With DFT-LDA, we obtain for hexagonal MoP (space group No. 187) (+2% biaxial strain parallel to (11$\bar{2}$0), zero out-of-plane strain) an average DOS within approximately ±0.2 eV of the Fermi level of 0.431 states/eV per atom and a mean Fermi velocity ⟨v$_F$⟩ of 5.758 10⁵ m/s.

With r2SCAN meta-GGA, we obtain for CeZnAsN (space group R-3m) an energy above the convex hull of 0.0 meV atom⁻¹, an energy of cohesion of 4.42 eV/atom and a mass per unit volume of 6.72 g cm⁻³.

Calculations on hexagonal ZnTi$_6$Sb (space group No. 187) with r2SCAN meta-GGA yield a resistivity–mean free path product along the worst axis of 46.0 ×10⁻¹⁶ Ω m².

With r2SCAN meta-GGA, we obtain for HfTiO4 (space group P1) a strongest IR peak position of 387 cm^-1, an IR intensity of the most intense mode of 989 km/mol, a summed IR intensity ΣI_IR of 9720 km/mol and a max. polar LO freq. of 810 cm^-1.

With r2SCAN+U, we obtain for rhombohedral VTi$_2$MgO$_6$ (space group No. 146) a calculated band gap of 0.97 eV.

With r2SCAN+rVV10, we obtain for Fm-3m Pt(111) on P-3m1 Ba3MgNb2O9(0001) (remark: this method failed a lab check: work of separation) a work of separation of 1.27 J/m^2.

Calculations on cubic Laves phase Mg$_2$Gd with r2SCAN meta-GGA yield a real permittivity ε′ at 633 nm of -7.7 and an imaginary part of the dielectric function at 633 nm of 13.

With r2SCAN+U, we obtain for trigonal ScFe$_2$Ba$_3$O$_9$ (space group No. 164) a bulk modulus B$_0$ of 135 GPa.

Calculations on a Li–Mg defect pair (Li$_\text{i}$–Mg$_\text{Hf}$) in monoclinic HfO$_2$ (space group No. 14) with r2SCAN meta-GGA (remark: at or just beyond a band edge in HSE06) yield a (-1/-2) defect level above the top of the valence band of 4.94 eV.

With MS1, we obtain for a Ga-for-Sn substitution (GaSn) (site 1 of 3) in orthorhombic Sn$_4$In$_3$AgBa$_2$ (space group No. 21) (substitution level 1/12) an average DOS within approximately ±0.4 eV of the Fermi level of 0.332 states/eV per atom.

With r2SCAN+rVV10, we obtain for orthorhombic GaAg$_2$SbTe$_4$ (space group No. 42) an elastic constant C$_{44}$ of 10.4 GPa and an elastic constant C$_{66}$ of 10.3 GPa.

With r2SCAN+rVV10 shifted to the HSE06 gap, we obtain for orthorhombic Sm$_2$BaTe$_4$ (space group No. 62) an index of refraction for a-polarized light (589 nm) of 3.18, a real part of the refractive index for E ∥ b at 589 nm of 3.39 and a refractive index for 589 nm light polarised parallel to the c-axis of 3.28.

Calculations on orthorhombic ordered Ta$_{0.5}$Nb$_{0.5}$Bi (space group No. 25) with N12 yield a lowest zone-center optical phonon frequency (negative if imaginary) of 44.77 cm^-1.

With r2SCAN+rVV10 with HSE06 band edges, we obtain for C2/c CaAl4O7(100) on P42/mnm TiO2(101) a ΔE$_v$ (film relative to the substrate) of -0.51 eV and a ΔE$_c$ (film relative to the substrate) of 1.99 eV.

Calculations on monoclinic ScYLa$_2$P$_4$ (space group No. 10) with r2SCAN meta-GGA yield a Sc–P nearest-neighbor distance of 2.79 Å, an Y–P nearest-neighbor distance of 2.84 Å and a La–P nearest-neighbor distance of 2.95 Å.

Calculations on monoclinic SbPO$_4$ (space group No. 11) with r2SCAN+rVV10 yield a band gap pressure coefficient of -8.3 meV/GPa, a calculated hydrostatic deformation potential of the gap (dE_g/dlnV) of 0.33 eV, a calculated change in the smallest direct energy gap per unit volumetric strain of 1.08 eV and a B of 39.9 GPa. Experiment gives it a bulk modulus of 36 GPa (monoclinic layered, 300 K, high-pressure powder XRD).

Calculations on tetragonal NiPt$_2$Ta (space group No. 139) with EAM (force field) (remark: doubtful: it relaxed to a cell whose proportions differ from the given one's by over 8%) yield a bulk modulus B$_0$ of 213 GPa.

Calculations on Pb3CdTe4 (space group P-43m) (on the lattice of Pb3ZnTe4) with HSE06 hybrid DFT yield a calculated band gap of 0.63 eV.

Calculations on Ca2CoZnO2S2 (space group P3m1) with WC yield a maximum local spin moment of 2.172 μ_B.

With EAM (force field), we obtain for D022 Al$_3$Ta ([100], [001] shear strain component = +0.75%) (remark: without LO-TO splitting) a maximum zone-center phonon frequency (no LO-TO splitting) of 278 cm^-1.

Calculations on Ta5Se8 (space group C2/m) with r2SCAN meta-GGA yield a magnetization M of 0.00 μ_B/atom.

With r2SCAN+U, we obtain for In3VO6 (space group R-3) a n(In 5s) per atom summed over filled states of 0.5, a normalized first moment of the occupied In 5s projected density of states about the VBM of -6.58 eV, a n(In 5p) per atom summed over filled states of 0.7, a normalized first moment of the occupied In 5p projected density of states about the VBM of -4.86 eV, a n(V 3d) per atom summed over filled states of 3.0 and a normalized first moment of the occupied V 3d projected density of states about the VBM of -2.21 eV.

Calculations on BaThN2 (space group P63/mmc) with r2SCAN meta-GGA yield a mass per unit volume of 8.40 g cm⁻³, an energy above the lowest-energy combination of other phases of -89 meV atom⁻¹ and an energy of cohesion of 5.81 eV/atom.

Calculations on tetragonal Al$_3$Rh$_2$Fe (space group No. 123) with r2SCAN meta-GGA (remark: metallic, and in good metals electrons carry most of the heat) yield a B/G of 1.59, a longitudinal elastic wave velocity (v$_l$) of 6.36 km/s, a shear wave velocity of 3.72 km/s, a Debye velocity of 4.13 km/s, a Debye temperature T$_D$ of 523 K and a minimum lattice contribution to the thermal conductivity of 1.4 W/mK.

With r2SCAN+rVV10, we obtain for cubic Cs$_2$TeAt$_6$ (space group No. 225) a calculated band gap of 0.76 eV.

Calculations on AsF4 (space group P1) (at 4.5 GPa) with MACE-MPA-0+D3(BJ) (machine-learned potential) yield a lowest zone-center optical phonon frequency (negative if imaginary) of 68.75 cm^-1.

With r2SCAN with HSE06 band edges, we obtain for a Co-for-Cu substitution (CoCu) in tetragonal AlInCu$_2$S$_4$ (space group No. 82) (site 2a: 0 0 0) (remark: further charges may be stable) an emission linewidth at 300 K for hole capture by the 0 charge state of 0.25 eV.

With DFT (PBEsol), we obtain for In2AlGaB2N6 (space group P1) a calculated minimum direct band gap of 1.934 eV.

Calculations on 3R-NbS2 (space group R3m) with PBEsol+DMFT yield a maximum long-time d-shell magnetic moment in the paramagnetic phase of 0.259 μ_B, a maximum equal-time d-shell moment of 1.690 μ_B and an effective mass enhancement of 1.181.

Calculations on monoclinic Sr$_2$GeBr$_6$ (space group No. 14) with r2SCAN+rVV10 yield a calculated lowest direct bandgap of 3.62 eV.

With r2SCAN+rVV10, we obtain for In2ZrSe3 (space group P21/m) an elastic constant C$_{11}$ of 33.8 GPa, an elastic constant C$_{12}$ of 9.9 GPa, an elastic constant C$_{13}$ of 20.3 GPa, an elastic constant C$_{22}$ of 71.2 GPa, an elastic constant C$_{23}$ of 12.8 GPa and an elastic constant C$_{33}$ of 34.7 GPa.

Calculations on tetragonal Zn$_3$SSe$_2$ (space group No. 119) (+2.4% biaxial strain parallel to (001), zero out-of-plane strain) with r2SCAN meta-GGA yield a strain energy of 10.76 meV atom⁻¹ and an average in-plane stress (tensile positive) of 3.284 GPa.